* In2TeSe4 (space group I4/m): r²SCAN+rVV10 in-plane (ab) electron effective mass 0.24 m_0, conduction-band effective mass along c 0.25 m_0
* YN (space group P63/mmc, #194): HSE06 hybrid DFT magnetization M 0.00 μB/atom
* Hf2ZrNb (space group P4/mmm, #123): r2SCAN meta-GGA reflectivity at 450 nm 40 %, reflectivity at 550 nm 47 %, reflectivity at 633 nm 61 %, reflectivity at 650 nm 64 %
* Cu2GeSeS2 (space group Cc, #9): HSE06 hybrid DFT heat of formation -0.40 eV/atom
* Cs3Rb2AuBiSb (space group R3m): HSE06 hybrid DFT ρ 5.054 g/cm³, average nearest-neighbor distance 3.411 Å, lattice parameter a 6.430 Å, c 30.21 Å, mean nearest-neighbor distance dNN(Bi) 2.767 Å, mean nearest-neighbor distance dNN(Sb) 2.661 Å
* CoRu5Sn6 (space group C2/m, #12), -1.2% (001) biaxial strain: r2SCAN meta-GGA density of electronic states g(E) within roughly 0.4 eV on either side of the Fermi level 0.632 states/eV per atom, spin polarization near the Fermi level -33.21 %, largest local spin magnetic moment μ_spin 1.884 μB
* Y3ScSn2C (space group Immm, #71): r2SCAN meta-GGA position of the reflectivity dip 410 nm, reflectance R(λ_dip) 35 %
* Rb2FeF4 (space group I4/mmm): r²SCAN+U shifted to the HSE06 gap long-wavelength limit of the optical refractive index n∞ 1.49, electronic part of the relative permittivity (εel) 2.22, real part of the complex refractive index at 589 nm 1.50, birefringence in the long-wavelength limit 0.001, birefringence Δn at 589 nm 0.001, constringence 74
* TlSr2FeO5 (space group Cmc21, #36): r²SCAN+U Tl 6s orbital occupancy per atom 0.9, centroid of the occupied Tl 6s PDOS (E_VBM = 0) -5.27 eV, Tl 6p orbital occupancy per atom 0.8, centroid of the occupied Tl 6p PDOS (E_VBM = 0) -2.70 eV, Fe 3d orbital occupancy per atom 5.7, centroid of the occupied Fe 3d PDOS (E_VBM = 0) -4.95 eV
* MgMnCo2 (space group P4/mmm, #123), under biaxial strain of -2.25% in the (001) plane, other dimensions fixed: r2SCAN meta-GGA lowest zone-center optical phonon frequency (negative if imaginary) 204.7 1/cm
* Sc2WRuC3 (space group Cm, #8): r2SCAN meta-GGA elastic constant C46 -7.1 GPa
* In4AlAs4Sb (space group R3m, #160), under +0.75% shear between [1-100] and [11-20]: PET-MAD-S 1.6+D3(BJ) (machine-learned potential) (remark: without LO-TO splitting) top zone-centre optical mode 360 1/cm
* antifluorite Mg2Ge (space group Fm-3m, #225): r²SCAN+D4 calculated E_gap 0.43 eV; vs expt.: band gap = 0.54 eV (polycrystal)
* GaAl5SbAs5 (space group P3m1, #156): SevenNet-l3i5 (machine-learned potential) cell volume per atom 24.7 Å^3/atom
* RhCoP (space group P4/nmm, #129): PET-OMat-S (machine-learned potential) cell volume per atom 12.0 Å^3/atom
* Ca3CuRhO6 (space group C2/c, #15): r2SCAN meta-GGA (remark: without LO-TO splitting) top zone-centre optical mode 642 1/cm